First-principles data

| Compound | Symmetry | Case | Method | Remark | Result | observed |
|---|---|---|---|---|---|---|
| CaMn₈S₁₆ (calcium manganese sulfide) | P3̄m1 | at a temperature of 600 K | r²SCAN+rVV10 | - | median velocity of phonons carrying heat along the best-conducting direction 2.5 km/s; median τph (heat carriers, highest-κ direction) 4.3 ps | - |
| Ti₂Co intermetallic | I4/mcm | - | PET-OMat-S (machine-learned potential) | - | cell volume per atom 14.8 Å³ per atom | Ti2Co (Fd-3m): volume 12.70 Å³/atom (diffraction) |
| β-BaV₂(P₂O₇)₂ | - | - | r²SCAN+U | - | spin splitting between the valence band edges 1.88 eV; fully spin-polarised energy range at the bottom of the conduction band 1.27 eV | - |
| Lu₂O₃ (lutetium oxide) | Cmcm | -3% biaxial strain in (010), no Poisson relaxation | hybrid DFT (HSE06) | - | computed Eg (direct) 4.144 eV; median photon energy of the optical transitions 11.34 eV | unstrained Lu2O3 (Ia-3): band gap 5.5 eV (optical edge) |
| La₃ZnGa₃ intermetallic | C2/m | - | DFT (r2SCAN) | - | number of electrons in occupied 4s states per Ga atom 1.2; occupied Ga 4s band center relative to the Fermi level -5.99 eV; number of electrons in occupied 4p states per Ga atom 2.3; occupied Ga 4p band center relative to the Fermi level -1.62 eV | - |
| TiCuGaAl | Pmmm | - | DFT (r2SCAN) | - | cell volume per atom 14.3 Å³ per atom | - |
| Ca₂PbWO₆ (calcium lead tungsten oxide) | C2/m | - | MACE-MPA-0 (machine-learned potential) | - | Hill-averaged shear modulus GH 36.61 GPa; modulus of elasticity (Hill average) 98.18 GPa; max. Γ phonon freq. (computed cell) 753.0 cm⁻¹; Poisson's ratio (Voigt–Reuss–Hill average) 0.341; polycrystalline P-wave velocity 4.914 km/s; polycrystalline transverse sound velocity 2.413 km/s | - |
| ZnInGaSe₂S₂ | C2 | at a temperature of 300 K | DFT (r2SCAN) | - | wavenumber below which modes carry 50% of the heat in a polycrystal with 100 nm grains 48 cm⁻¹; wavenumber below which modes carry 90% of the heat in a polycrystal with 100 nm grains 85 cm⁻¹ | - |
| Al₂AmS₄ (aluminum americium sulfide) | Cccm | - | DFT (r2SCAN) | - | mean Bader basin volume V_Bader of Al 5.1 Å3; mean Bader basin volume V_Bader of Am 23.8 Å3; mean Bader basin volume V_Bader of S 31.2 Å3 | - |
| Y₆Ge₂Te₃S | C2/m | - | r²SCAN+rVV10 | - | distance between the nearest yttrium and germanium atoms 2.81 Å; distance between the nearest yttrium and sulfur atoms 2.85 Å; distance between the nearest yttrium and tellurium atoms 3.10 Å | - |
| SrSi₇P₁₀ | P1 | p-type transport | HSE06 + SOC | - | Seebeck coefficient S at T = 600 K and doping concentration 1e+18 cm⁻³ 663 uV/K; Seebeck coefficient S at T = 600 K and doping concentration 1e+19 cm⁻³ 465 uV/K; Seebeck coefficient S at T = 600 K and doping concentration 1e+20 cm⁻³ 268 uV/K; Seebeck coefficient S at T = 600 K and doping concentration 1e+21 cm⁻³ 82 uV/K | - |
| Cs2CaInSb2 | Ibam | - | r²SCAN+rVV10 | - | interband contribution to ε2 at 0.5 eV 0.17; interband contribution to ε2 at 0.75 eV 0.45; interband contribution to ε2 at 1 eV 3.9; interband contribution to ε2 at 1.25 eV 9.0; interband contribution to ε2 at 1.5 eV 4.3; interband contribution to ε2 at 2 eV 7.7 | - |
| Rb₂MgIBr₃ | Immm | under 3 GPa pressure | G0W0+BSE | - | lowest direct exciton binding energy 0.782 eV; E_opt (first bright exciton) 5.845 eV; n at 589 nm including e–h interaction 1.829 | - |
| Dy(OH)₂Cl | P2₁/m | p-type transport | hybrid DFT (HSE06) | - | Seebeck coefficient S at T = 600 K and doping concentration 1e+18 cm⁻³ 704 uV/K; Seebeck coefficient S at T = 600 K and doping concentration 1e+19 cm⁻³ 506 uV/K; Seebeck coefficient S at T = 600 K and doping concentration 1e+20 cm⁻³ 312 uV/K; Seebeck coefficient S at T = 600 K and doping concentration 1e+21 cm⁻³ 146 uV/K | - |
| LaCu₂ intermetallic | I4₁/amd | - | DFT (r2SCAN) | - | cell volume per atom 20.9 Å³ per atom | LaCu2 (P6/mmm): volume 20.76 Å³/atom (diffraction) |
| CoInSn₂Te (cobalt indium tin telluride) | P4/mmm | - | r²SCAN+rVV10 | - | number of electrons in occupied 3d states per Co atom 8.0; occupied Co 3d band center relative to the Fermi level -1.86 eV; number of electrons in occupied 5s states per In atom 1.5; occupied In 5s band center relative to the Fermi level -4.60 eV; number of electrons in occupied 5p states per In atom 1.7; number of electrons in occupied 5s states per Sn atom 1.6 | - |
| olivine-type Na₂ZnCl₄ | - | at a temperature of 300 K | DFT (r2SCAN) | - | size of cubic forces relative to harmonic forces in per cent for classical thermal motion 29; % of heat-carrying phonon scattering from 4ph processes 16; percentage contribution of tunneling to thermal conductivity 26 | - |
| Zr3Au | P4/mmm | (110) surface, 4.5 Å film | DFT (PBEsol) | - | E_surf 1.69 J m⁻² | - |
| Y₆NiPdAg₄ intermetallic | C2/m | - | DFT (PBEsol) | - | cell volume per atom 21.9 Å³ per atom | - |
| RbSm₃F₁₀ (rubidium samarium fluoride) | Fm3̄m | (110) surface plane, terminated by F (out of 5 F) over 2 F, 2 Sm, 4 F (out of 5 F) and Rb₂Sm₂F₆, from the bulk band edges | hybrid DFT (HSE06) | 4f levels left out | VBM depth below vacuum 8.90 eV | - |
| Cs₃RbAu₂P₂ (cesium rubidium gold phosphide) | Pm | - | DFT (PBEsol) | - | cell volume per atom 32.6 Å³ per atom | - |
| La₅AlTe₄ (lanthanum aluminum telluride) | I4/m | - | r²SCAN+rVV10 | - | La 5d partial density of states at the Fermi level per eV per La atom 0.60; La 4f partial density of states at the Fermi level per eV per La atom 0.11; Al 3p partial density of states at the Fermi level per eV per Al atom 0.40; Te 5s partial density of states at the Fermi level per eV per Te atom 0.003; Te 5p partial density of states at the Fermi level per eV per Te atom 0.060 | - |
| V5Ga4 | I4/mmm | +0.75% biaxial strain in the (001) plane | DFT (r2SCAN) | - | cell volume per atom 14.1 Å³ per atom | - |
| Y₂ScHfAs₄ (yttrium scandium hafnium arsenide) | P2/m | - | DFT (r2SCAN) | - | cell volume per atom 22.1 Å³ per atom | - |
| AgPdZr₂F₁₁ (silver palladium zirconium fluoride) | C2/m | - | DFT (r2SCAN) | - | ΔE_hull 22 meV per atom; atomization energy per atom 4.99 eV atom⁻¹; mass density 4.32 g/cm³ | - |
| Sr4PbS5 | I4/mmm | - | DFT (PBEsol) | - | cell volume per atom 26.4 Å³ per atom | - |
| Cu₂SiO₃ | Cmc2₁ | p-type transport | HSE06 + SOC | - | Seebeck coefficient S at T = 600 K and doping concentration 1e+18 cm⁻³ 735 uV/K; Seebeck coefficient S at T = 600 K and doping concentration 1e+19 cm⁻³ 537 uV/K; Seebeck coefficient S at T = 600 K and doping concentration 1e+20 cm⁻³ 343 uV/K; Seebeck coefficient S at T = 600 K and doping concentration 1e+21 cm⁻³ 177 uV/K | - |
| Li₂SiSe₃ | Cmc2₁ | - | hybrid DFT (HSE06) | - | computed minimum direct band gap 3.46 eV | - |
| Zr₃O₃N₂ | Cmcm | - | DFT (r2SCAN) | - | Frohlich mass (hole) 1.2 m₀; electron Fröhlich mass 1.3 m₀ | - |
| MgCdZn₂Se₄ (magnesium cadmium zinc selenide) | I4̄2m | - | DFT (r2SCAN) | - | ΔEf -0.97 eV atom⁻¹ | - |
| Sc₆MnAs₂ (scandium manganese arsenide) | P6̄2m | - | PET-OMat-S (machine-learned potential) | - | Hill-averaged shear modulus GH 41.62 GPa; modulus of elasticity (Hill average) 104.5 GPa; C11 123.2 GPa; C12 50.35 GPa; C13 49.39 GPa; C33 98.78 GPa | - |
| Ti₂VZnC (titanium vanadium zinc carbide) | P4/mmm | - | DFT (r2SCAN) | - | maximum integrated spin magnetization within an atomic sphere 1.02 μB | - |